compound, symmetry, case, theory, remark, result, measured
InGa2PSb2, I-4m2, -, PET-OMat-S (machine-learned potential), -, volume 29 Å³/atom, -
ThFe3Co2, P6/mmm, -, r²SCAN, -, density 9.53 g/cm³; energy above competing phases 120 meV/atom; cohesive energy 4.94 eV/atom; states at Fermi level 0.71 per eV per atom, -
Eu3SnO, Pm-3m, -, r²SCAN, -, shear modulus 40.7 GPa; Young's modulus 98 GPa, -
NaLi3Zn2Cl8, P21/m, -, DD-r2SCANH with spin-orbit coupling, -, calculated band gap 8.2 eV, -
rutile tin dioxide, -, uniaxial strain ε = -1% along [001], AM05, -, volume 13 Å³/atom, unstrained SnO2 (P42/mnm): volume = 11.91 Å³/atom (diffraction)
zirconyl sulfate, C2/c, -, r2SCAN+D4, -, formation energy -2.4 eV/atom, -
Ra2SbTe2F3, Aem2, -, r2SCAN+rVV10, -, density 6.48 g/cm³; energy above competing phases 26 meV/atom; cohesive energy 4.28 eV/atom, -
lithium zinc thiophosphate, I-4, -, HSE, -, calculated band gap 3.7 eV, optical gap = 3.38 eV (at an unstated temperature)
La2Be2GeO7, P-421m, -, r²SCAN, -, volume 12 Å³/atom, volume = 12.26 Å³/atom (diffraction)
hcp lanthanum, P63/mmc, -, PET-OMat-S (machine-learned potential), -, volume 38 Å³/atom, La (Fm-3m): volume = 37.30 Å³/atom (diffraction)
Ac2MgO4, I4/mmm, -, r²SCAN, without LO-TO splitting, highest zone-center phonon frequency 666 cm-1, -
MgZnSSe, Pmm2, +1.6% biaxial strain in the (010) plane, GGA-PBE, -, "hole mass (harmonic mean over directions) 0.403 m_e; energy relative to the unstrained cell 3.471 meV/atom; mean in-plane stress, positive in tension 1.579 GPa", -